Calculated properties

crystal; symmetry; system; theory; remark; result; lab value
Hf3Co2NiGa3; P-62m; -; r²SCAN + SOC; -; Co orbital moment for magnetization along the a axis 0.050 μB; -
amorphous TeO2; -; interstitial H; DFT-HSE06; "this method missed its lab check; a learned potential made the glass"; "standard deviation of the vertical 0 → +1 trap level above the valence band edge, taken over sites 0.78 eV; standard deviation of the vertical 0 → -1 trap level above the valence band edge, taken over sites 0.28 eV"; -
InLu3C; Pm-3m, No. 221; -; BLYP; -; cell volume per atom 22.5 Å³ per atom; -
La4CoTe2; I4/mmm; -; DFT-r2SCAN; -; density of states within about 0.2 eV of the Fermi energy 0.728 states/eV per atom; -
PdPt2Fe; Pmmm, No. 47; -; DFT-PBEsol; -; "atomic orbital magnetic moment (most magnetic element) 0.076 μB; VRH Poisson's ratio 0.338; vL (polycrystal) 4.659 km s⁻¹; transverse sound velocity vt of the polycrystalline aggregate 2.305 km s⁻¹; elastic-constant Debye temperature TD 318.6 K"; -
GaZn2Ti3; P4/mmm, No. 123; -; DFT-HSE06; -; lowest zone-center optical phonon frequency (negative if imaginary) 103.8 cm-1; -
C23H15NO; P-1, No. 2; -; r²SCAN + SOC; -; "valence-band spin splitting 0.00 meV; VB spin-splitting coefficient α 0.00 eV Å; spin-orbit-induced spin splitting in the conduction band 0.00 meV; conduction-band spin-splitting coefficient α 0.00 eV Å"; -
Zn2LaBiO6; R-3; +5.4% shear strain between [11-20] and [1-100]; DFT-HSE06; doubtful; reciprocal of the direction-averaged inverse hole effective mass 1.504 mₑ; -
HfCr2; Fd-3m; -; DFT-r2SCAN; -; "dNN(Cr–Cr) 2.55 Å; nearest-neighbour Hf–Cr distance 2.99 Å"; -
(H3O)Mn(HSO4)(O2)(SO4)·4H2O; P-1, No. 2; -; r²SCAN+U+rVV10; -; magnetization M 0.00 μB/atom; -
InTe; R3m, No. 160; -; DFT-HSE06; -; calculated bandgap energy 1.02 eV; InTe (tetragonal TlSe-type, I4/mcm): band gap = 0.4 eV (77 K, scanning tunnelling spectroscopy)
Cu4Ge; I4/m; (110) surface; DFT-r2SCAN; -; E_vac − EF 4.73 eV; -
Ga9Pd2Dy3; Immm, No. 71; -; DFT-r2SCAN; -; "n(Ga 4p) per atom summed over filled states 2.2; mean energy of the filled gallium 4p states measured from the Fermi level -3.92 eV"; -
ThCs2Br6; Fm-3m, No. 225; -; r²SCAN+rVV10; -; "calculated min. direct gap 4.47 eV; calculated band gap in the presence of spin-orbit coupling 4.33 eV"; -
YbCdSn; P-62m; -; DFT-r2SCAN; -; "Δa/a0 in percent at a ΔV/V0 of 1% 0.36; percent change in lattice parameter c per 1% change in volume 0.28"; -
InCd2LiSe2S2; Fmm2, No. 42; -; rMS-RPBEl; -; calculated lowest direct band-gap energy E_dir 1.674 eV; -
trigonal Se; -; substitutional Ag impurity (Ag_Se), x_Ag = 5.56%; r²SCAN+D3(BJ); -; "unit-cell parameter a 4.229 Å; cell length c 5.006 Å; average of the 2 shortest interatomic distances from the doping site 2.609 Å; per-atom volume change ΔV/V0 -4.003 %"; -
MoTaSi2As2; P4mm, No. 99; -; HISS; -; density of states within about 0.2 eV of the Fermi energy 0.200 states/eV per atom; -
AuCa2Sb; Fm-3m, No. 225; substitutional Sn on the Sb site (Sn_Sb), at the allowed chemical potentials that minimize its formation energy; r²SCAN+rVV10 with HSE06 band edges; -; "formation energy at the VBM for charge state 0 0.24 eV; formation energy at the VBM for charge state -1 0.24 eV"; -
tychite (Na6Mg2C4O16S); -; -; DFT-r2SCAN; -; "first moment of the normalized sodium partial phonon density of states 186 cm-1; first moment of the normalized magnesium partial phonon density of states 321 cm-1; first moment of the normalized carbon partial phonon density of states 1024 cm-1; first moment of the normalized sulfur partial phonon density of states 675 cm-1; first moment of the normalized oxygen partial phonon density of states 508 cm-1"; -
C10H10N2S6Zn; C2/c; -; r²SCAN+rVV10; -; "n(C 2p) per atom summed over filled states 2.9; centre of gravity of the occupied C 2p states with respect to the top of the valence band -5.65 eV; n(S 3p) per atom summed over filled states 4.1; centre of gravity of the occupied S 3p states with respect to the top of the valence band -2.69 eV"; -
ZrAs2Se5; C2/m, No. 12; -; r²SCAN+rVV10; -; "mass density 5.35 g/cc; formation energy with respect to competing phases 25 meV atom⁻¹; cohesive energy Ec 3.86 eV/atom"; -
Bi2Ca3Li3Sb; P-62m, No. 189; -; r²SCAN shifted to the HSE06 gap + SOC; -; "long-wavelength refractive index 3.16; clamped-ion dielectric permittivity ε(∞) 10.0; refractive index n (λ = 589 nm) 4.31; long-wavelength Δn 0.014; optical birefringence at 589 nm 0.958; direct-transition absorption onset at α = 1 × 10⁴ cm⁻¹ 1.14 eV"; -
Cs10CrAs14O4I2; P1; (10-1) surface, no spin; r²SCAN+rVV10; perhaps lowered by a distortion; specific surface energy 0.22 J m⁻²; -